Simulation summary

According to PBEsol, for the best-conducting or the mean polarisation, ScMg₆AlB₄ [P6̄m2, No. 187] (wavelength: 532, thickness: 10) has an energy of the lowest plasmon for the best-conducting or the mean polarisation of 6.54 eV. In the lab, PbI2 (R-3m) shows a volume of 41.84 Å³/atom (diffraction). At the r²SCAN+rVV10 level, lead(II) iodide (PbI₂) [Pn3̄m, No. 224] shows a volume of 57.9 Å³ per atom. At the r²SCAN+rVV10 level, iron tellurate (Fe₂TeO₆) [P2₁, No. 4] shows an energy above competing phases of 39 meV/atom. According to PBEsol, TiWRuIr [P4mm] has a volume of 14.8 Å³ per atom. According to HSE06, LiCaMgSiN₃ [C2/m, No. 12] has a calculated least direct gap of 4.63 eV. According to PBEsol, NiCu₂Al [P2/m, No. 10] has a density of states within about 0.2 eV of the Fermi level of 0.443 states/eV per atom, a mean Fermi velocity of 5.489 10⁵ m/s, a shear modulus (Hill average) of 48.85 GPa, a Young's modulus (Hill average) of 133.3 GPa, a Poisson's ratio (Hill average) of 0.365 and a longitudinal speed of sound in a polycrystal of 5.505 km/s. In experiments on unstrained PbSe (Fm-3m), the band gap is 0.28 eV (300 K). At the PBE+SOC level, rock-salt PbSe [Fm-3m] (-1.5% biaxial strain in the (111) plane, other dimensions held) shows a calculated band gap of 0.00 eV. At the r²SCAN+rVV10 level, Sn₅Ge₂As₂Te₁₀ [Cm, No. 8] shows a net magnetic moment of 0.00 μB per atom. According to PBEsol, HgGa₂ [Fm3̄m, No. 225] (remark: doubtful) has a mean Fermi velocity of 11.36 10⁵ m/s. According to MACE-MPA-0 (machine-learned potential), MnCoPdCu [Pmm2, No. 25] has a shear modulus (Hill average) of 66.16 GPa, a Young's modulus (Hill average) of 172.4 GPa, a Poisson's ratio (Hill average) of 0.303, a longitudinal speed of sound in a polycrystal of 5.127 km/s, a transverse speed of sound in a polycrystal of 2.727 km/s and an elastic Debye temperature of 383.4 K. At the LDA level, a two-dimensional crystal of 3R-molybdenum diselenide (thickness 1 layer) shows a cleavage energy of 0.32 J/m². At the r²SCAN+D4 level, CdZrN₂ [P3m1, No. 156] shows a density of 6.98 g/cm³ and an energy above competing phases of 119 meV/atom. According to r2SCAN, boron nitride (BN) [P6̄m2, No. 187] ((0001) plane strained biaxially by -3%) (remark: doubtful) has a hole mass (harmonic mean over directions) of 0.906 m_e. At the PBE level, Tb₃Ni₃Ga₂ [Cmcm, No. 63] shows a formation energy of -0.55 eV per atom. At the Boltzmann equation in PET-MAD, on a structure that the potential relaxed and DFT didn't level, LiCu₂VS₄ [P4̄2m, No. 111] (temperature: 300) shows a share of the lattice thermal conductivity that is tunnelling between modes at 300 K by the Boltzmann equation in a learned potential of 3 %, a share of the heat-carrying phonons' scattering that is by four-phonon collisions at 300 K by the Boltzmann equation in a learned potential of 18 % and a free path beyond which half of the heat is carried at 300 K by the Boltzmann equation in a learned potential of 32.4 nm. Measurements on Ti3Al (P63/mmc) at ambient pressure find a volume of 16.72 Å³/atom (300 K, diffraction). At the PBEsol level, D019 trititanium aluminide (external pressure of 4.5 GPa) shows a volume of 15.5 Å³ per atom. When SrPbO3 (Pnma) is measured, the volume is 14.54 Å³/atom (diffraction). At the r2SCAN level, SrPbO3 [Cmcm] shows a volume of 14.5 Å³ per atom. At the r²SCAN+U level, K₃Fe₄O₈ [P4̄, No. 81] shows a largest atomic moment of 3.65 μB, a magnetisation of 0.05 T and a lead of parallel spins over the best other order of -237 meV per magnetic atom. According to PW91, a neutral vacancy on the oxygen sublattice (site 1 of 2) in HfZrTi₂O₈ [I4̄m2, No. 119] (36-site supercell) has a calculated widest gap near the Fermi level of 2.743 eV and a calculated gap between filled and empty levels of 0.595 eV. At the r2SCAN level, K2TiS3 [Cmcm] shows a least direct gap in r2SCAN, from whose bands the model starts of 1.47 eV. According to WC, hafnon (hafnium silicate) (external pressure of 3 GPa) has a calculated smallest direct gap of 5.666 eV. At the r2SCAN level, Mn2Ni2N [P4/mmm] shows a density of 7.18 g/cm³, an energy above competing phases of 162 meV/atom, a cohesive energy of 4.33 eV/atom and a states at Fermi level of 0.45 per eV per atom. According to r²SCAN+rVV10, CsScTe₂ [P6₃/mmc, No. 194] (remark: without LO-TO splitting) has a highest zone-center phonon frequency of 247 cm⁻¹. Experimentally, SiF4 (I-43m) has a density of 2.18 g/cm³. According to r²SCAN+rVV10, silicon tetrafluoride (SiF₄) [I4̄3m, No. 217] has a density of 2.40 g/cm³, an energy above competing phases of -3327 meV/atom and a cohesive energy of 5.07 eV/atom.